Measured properties

By experiment, one obtains for TbFe2Al10 (Cmcm, Z = 4, 295 K, X-ray diffraction) a volume of the unit cell of 819.9 Å³.